First-principles data

r2SCAN gives Zr2BiP in P63/mmc a volume per atom of 22.0 A^3/atom.
PBEsol gives HgAlSBr in Cm a volume per atom of 28.1 A^3/atom.
r2SCAN predicts that Yb2(CN2)3 in R-3c has a volume per atom of 15.4 A^3/atom.
r2SCAN gives La(OH)2Cl in Pnma a volume per atom of 13.3 A^3/atom.
r²SCAN+rVV10 gives LuPS4 in P21/c a volume per atom of 22.9 A^3/atom. Experiment gives it a volume of 22.95 Å³/atom (diffraction).
PBEsol predicts that CdSbAsO5 in P-1 has a volume per atom of 14.2 A^3/atom.
PBEsol predicts that Mo3AsP2 in R32 (ordering with R32 symmetry, 58% of pairs unlike) has a volume per atom of 14.7 A^3/atom.
PET-MAD-S 1.6 (machine-learned potential) predicts that GaAl3BAs5 in R3m (-0.75% (0001) biaxial strain) has a volume per atom of 20.8 A^3/atom.
r2SCAN gives Pd3PtS8 in C2/m a volume per atom of 17.8 A^3/atom.
mBEEF gives SrIn5 in P6/mmm a volume per atom of 27.6 A^3/atom.
PET-MAD-S 1.6 (machine-learned potential) gives Mg5ZnSe3Te3 in P3m1 (-1.5% biaxial strain in the (11-20) plane) a volume per atom of 28.7 A^3/atom.
r2SCAN predicts that BaAu2As2 in C2/m has a volume per atom of 23.4 A^3/atom.
r2SCAN predicts that Y2Rh4AlGe3 in P-4m2 has a volume per atom of 17.5 A^3/atom.
r2SCAN predicts that CaLaGe2 in Amm2 has a volume per atom of 25.8 A^3/atom.
r2SCAN gives fluorite-type PtSn2 in Fm-3m a volume per atom of 22.7 A^3/atom. As measured, it has a volume of 22.25 Å³/atom (diffraction).
r2SCAN predicts that Fe6RhIr in P4/mmm has a volume per atom of 12.7 A^3/atom.
r2SCAN gives LiZn4As3 in R-3m a volume per atom of 19.0 A^3/atom.
PET-OMat-S (machine-learned potential) predicts that CoFe6Ni7 in P4/mmm has a volume per atom of 11.1 A^3/atom.
r²SCAN+U predicts that Ba3ZnFe2O9 in P-3m1 has a volume per atom of 12.6 A^3/atom.
rVV10 gives XeC2O4F2 in C2/m a volume per atom of 16.8 A^3/atom.
r2SCAN gives Ba5Ag2Sn in I4/mcm a volume per atom of 41.1 A^3/atom.
r²SCAN+U gives BaCoSbO5 in C2/c a volume per atom of 14.3 A^3/atom.
r²SCAN+U gives NpV2O6 in C2/m a volume per atom of 11.7 A^3/atom.
r²SCAN+rVV10 predicts that K2Y2ZrSe6 in C2/m has a volume per atom of 29.7 A^3/atom.
B3LYP predicts that Na3Ag2AuC6 in C2/m has a volume per atom of 19.6 A^3/atom.
r²SCAN+rVV10 gives C9H10EuN3O9 in P-1 a volume per atom of 10.0 A^3/atom.
r2SCAN predicts that Li2PbCuF8 in Cmmm has a volume per atom of 11.8 A^3/atom.
r²SCAN+rVV10 gives NaLi2IBr2 in Cmc21 a volume per atom of 29.1 A^3/atom.
r²SCAN+rVV10 predicts that Cs2NbI2Br4 in I4/mmm has a volume per atom of 37.0 A^3/atom.
LDA gives MoBr3 in Pmmn a volume per atom of 25.7 A^3/atom. When it is measured, the volume is 28.53 Å³/atom (diffraction).
r2SCAN predicts that Sr2TaNbF14 in Pm has a volume per atom of 13.1 A^3/atom.
r²SCAN+rVV10 gives C9H6FeO8 in P-1 (at 1 GPa) a volume per atom of 10.5 A^3/atom. In experiments on C9H6FeO8 (P-1) at ambient pressure, the volume is 11.81 Å³/atom (100 K, diffraction).